Simulation summary

We ran HSE06 on BaCuF5 in #71 and found that its ε_inf is 2.67, its refraction index is 1.63, its double refraction is 0.236, its R (below Eg) is 0.058 and its αel is 8.20 Å³ per formula unit. We ran EAM (force field) on Fe3CoPt2 in #10 and found that its average volume per atom is 12.2 Å^3/atom. We ran r2SCAN+rVV10 on Y6GeAs2Te3 in C2/m and found that its magnitude of e²qQ/h at the As site is 7.40 MHz and its highest-frequency As NQR line is 3.70 MHz. When a sheet of ZnSnO3 (two layers, parallel, O over O) is calculated with LDA, the interlayer binding energy of the bilayer is 0.239 J/m^2. We ran r²SCAN on Rh3PdGe4 in #6 and found that its stiffness coefficient c44 is 80.3 GPa, its stiffness coefficient c55 is 93.5 GPa, its stiffness coefficient c66 is 90.0 GPa, its stiffness coefficient c15 is 0.2 GPa, its stiffness coefficient c25 is -0.2 GPa and its stiffness coefficient c35 is 3.9 GPa. When MgCo6As4 in #187 is calculated with r²SCAN, the Co 3d contribution to N(EF) in states per eV per Co atom is 0.43, the As 4s contribution to N(EF) in states per eV per As atom is 0.017 and the As 4p contribution to N(EF) in states per eV per As atom is 0.14. We ran GGA-PBEsol on Pt6SnBi in #63 and found that its E_f is -0.20 eV per atom. When K3VS4 in #62 is calculated with r2SCAN+rVV10, the occupation n_3p per K atom is 6.0, the occupied K 3p band center relative to the valence band maximum is -12.90 eV, the occupation n_3d per V atom is 3.7, the occupied V 3d band center relative to the valence band maximum is -2.20 eV, the occupation n_3p per S atom is 4.8 and the occupied S 3p band center relative to the valence band maximum is -1.62 eV. We ran r2SCAN+rVV10 on Na3ScCl6 in P21/c and found that its average volume per atom is 22.9 Å^3/atom. We ran r²SCAN on La2Ga2Sn in #63 and found that its average volume per atom is 27.1 Å^3/atom. We ran BEEF-vdW on Cu2CdSiO4 in #12 (remark: doubtful) and found that its hole effective mass (harmonic mean over directions) is 2.182 m₀. When PbNiSi2O6 in C2/c is calculated with r2SCAN+U shifted to the HSE06 gap, the refractive index at 589 nm for light polarized at 28° to a is 1.88, the refractive index at 589 nm for light polarized along b is 1.91 and the refractive index n for 589 nm light polarised at 43° to the c axis is 1.95. When ordered Hf0.5Ti0.5Ru in #225 is calculated with SevenNet-0 (machine-learned potential), the minimum optical phonon frequency ω_min at the Γ point (imaginary modes negative) is 91.95 cm-1. We ran r²SCAN on LaAgGa2Al4 in #123 and found that its ρλ figure of merit along the worst transport axis is 32.8 ×10⁻¹⁶ Ω m². We ran r2SCAN + SOC on holes in InP5 in #26 (remark: The undoped crystal's own electrons and holes change the coefficient by 10 μV/K or more up to 10¹⁸ per cm³ at 600 K and up to 10¹⁹ at 900 K, and the second set's often at heavier doping and lower temperature too. Those values hang on the gap, and on giving electrons and holes the same relaxation time. r2SCAN usually makes a gap too narrow. HSE06 gives these bands a gap of 0.90 eV) and found that its maximum power factor divided by relaxation time at 300 K is 14 ×10¹⁰ W/(m K² s), its maximum power factor divided by relaxation time at 600 K is 29 ×10¹⁰ W/(m K² s) and its maximum power factor divided by relaxation time at 900 K is 42 ×10¹⁰ W/(m K² s). When CdNiRhF6 in #163 is calculated with r2SCAN+U, the average electron effective mass is 4.10 m₀. We ran r²SCAN on Ni3Si in #225 and found that its average volume per atom is 10.5 Å^3/atom. When MgGa2Te2Se2 in C2 is calculated with r2SCAN+rVV10 (remark: without LO-TO splitting), the maximum zone-center phonon frequency (no LO-TO splitting) is 274 cm-1. We ran r²SCAN on Ca3Cu4Zn2 in #12 and found that its unscreened plasma frequency is 4.69 eV, its square root of the mean-square Fermi velocity is 5.67 ×10⁵ m/s, its product of resistivity and mean free path is 13.8 ×10⁻¹⁶ Ω m², its ħω_p,min is 3.10 eV, its plasma frequency along the direction where it is highest is 5.70 eV and its ρλ product along the best axis is 10.1 ×10⁻¹⁶ Ω m². We ran r²SCAN on YPd7 in #225 and found that its g(EF) is 0.90 per eV per atom. When Cu2ZnO2 in #152 is calculated with r²SCAN, the B0 is 108 GPa. We ran r2SCAN+rVV10 on cubic NaCl(100)/double perovskite Ca3WO6(001) and found that its work of separation is 0.97 J/m^2, its minimum distance across the interface d_min is 2.25 Å and its dipole-induced potential shift at the interface is 0.52 eV. When the Si_B defect in YBO2Se in #36 is calculated with r2SCAN with HSE06 band edges, the unpaired-electron count n_unp at a net charge of +1 is 0.00, the unpaired-electron count n_unp at a net charge of 0 is 1 and the unpaired-electron count n_unp at a net charge of -1 is 0.00. We ran LDA on the In_Mg defect in MgGa in #63 (substituted fraction x = 1/12) (remark: doubtful: it includes the strain energy of another functional's geometry) and found that its substitution energy E_sub is 0.44 eV. When electrons in CdBeTe2 in #8 is calculated with r2SCAN + SOC, the absolute Seebeck coefficient S(T = 600 K) at doping level N = 1e+18 cm⁻³ is -622 μV/K, the absolute Seebeck coefficient S(T = 600 K) at doping level N = 1e+19 cm⁻³ is -426 μV/K, the absolute Seebeck coefficient S(T = 600 K) at doping level N = 1e+20 cm⁻³ is -240 μV/K and the absolute Seebeck coefficient S(T = 600 K) at doping level N = 1e+21 cm⁻³ is -96 μV/K. We ran r²SCAN on YNi3ZnB in P6/mmm and found that its wavelength of the reflectance dip is 440 nm and its reflectance R(λ_dip) is 40 %. We ran r²SCAN on Ba2GeF8 in #12 and found that its energy above the hull (EAH) is 19 meV per atom, its cohesive energy per atom is 4.94 eV per atom and its ρ is 4.94 g cm⁻³. When C18H14F2N2Si in #2 is calculated with r2SCAN+rVV10, the energy above the hull (EAH) is 256 meV per atom, the cohesive energy per atom is 5.25 eV per atom and the ρ is 1.46 g cm⁻³. When SrMgO2 in #62 is calculated with r2SCAN shifted to the HSE06 gap, the photon energy hν at the 1 per micron onset of direct absorption is 5.32 eV, the computed onset energy in excess of the band gap Eg is 0.07 eV, the photon energy hν at the 10 per micron onset of direct absorption is 6.11 eV, the α_dir(589 nm) is 0.00 per μm and the ideal PCE at 0.5 μm absorber thickness (direct transitions only) is 0.0 %. When Ra2LuNbO6 in #225 is calculated with r²SCAN, the average volume per atom is 15.2 Å^3/atom. We ran r²SCAN on PdSn3 in #64 ((001) in-plane biaxial strain of +0.5%) and found that its density of electronic states g(E) within roughly 0.4 eV on either side of the Fermi level is 0.356 states/eV per atom, its E_strain is 0.445 meV per atom and its ⟨σ∥⟩ (tension positive) is 0.626 GPa. When Fe2MnSi in Fm-3m is calculated with OFR2, the spin moment per Fe atom is 0.70 μB and the spin moment per Mn atom is 2.43 μB. Measurements on Fe2MnSi (Fm-3m) find an ordered moment of 2.3 μB (L2_1 full Heusler, for Mn, neutron diffraction).